Calculated properties

Compound & Symmetry & System & Method & Result & experimental value \\
\hline
Tl$_2$Ti$_2$O$_5$ & C2/m & - & r2SCAN & calculated band gap 2.72 eV & - \\
gallium oxide & C2/m & temperature: 300 & Boltzmann equation in PET-MAD, on a structure that the potential relaxed and DFT didn't & mean lattice thermal conductivity at 300 K by the Boltzmann equation in a learned potential 16.87 W/(m K); lattice thermal conductivity in its best direction at 300 K by the Boltzmann equation in a learned potential 21.13 W/(m K); lattice thermal conductivity in its worst direction at 300 K by the Boltzmann equation in a learned potential 12.28 W/(m K); ratio of the best direction's lattice thermal conductivity to the worst's at 300 K by the Boltzmann equation in a learned potential 1.72; mean lattice thermal conductivity with one isotope of each element at 300 K by the Boltzmann equation in a learned potential 17.04 W/(m K); mean width of the phonons, as a share of their frequency, at 300 K by the Boltzmann equation in a learned potential 1.39 % & Ga2O3 (β, C2/m): thermal conductivity = 0.2 W/(cm K) \\
Sc3GeTe2 & C2/c & (010) surface, 6.0 Å film & r2SCAN & surface energy 1.40 J/m² & - \\
Sc6AsP3 & P21/m & - & r2SCAN & formation energy -1.32 eV per atom & - \\
HfZrTi$_2$S$_4$Se$_4$ & C2/m & - & rev-vdW-DF2 & density of states within about 0.4 eV of the Fermi level 0.354 states/eV per atom & - \\
Cd6LaSc & P4/mmm & +0.8% biaxial strain in the (001) plane & r2SCAN & strain normal to the (001) plane -1.169 % & - \\
CuPS$_3$ & P4$_2$/mnm & +1.2% [001] uniaxial strain & DD-r2SCANH & calculated smallest direct gap 2.539 eV & unstrained CuPS3 (P42/mnm): band gap = 2.2 eV (298 K, UV-vis diffuse reflectance) \\
BiAl2S4 & P4/nnc, #126 & - & r2SCAN & nearest neighbours (Al–S) 2.26 Å; nearest neighbours (Bi–S) 2.85 Å & - \\
Ag$_2$CdSiSeTe$_3$ & Cm & ε$_{biax}$ = -1.2% in the (100) plane & PET-OMat-S (machine-learned potential) & lowest optical phonon at the zone centre (negative if imaginary) 27.18 cm⁻¹ & - \\
FeCo3 & P4/mmm & (102) surface, ending in FeCo3 over FeCo3 & r2SCAN & work function 5.07 eV & - \\
CaTiBr$_6$ & R-3 & - & PBEsol & median energy of the optical transitions 4.052 eV & - \\
InGaAl2O6 & C2/c & (001) surface, 10.4 Å film & rMS-RPBEl & surface electron affinity 4.71 eV & - \\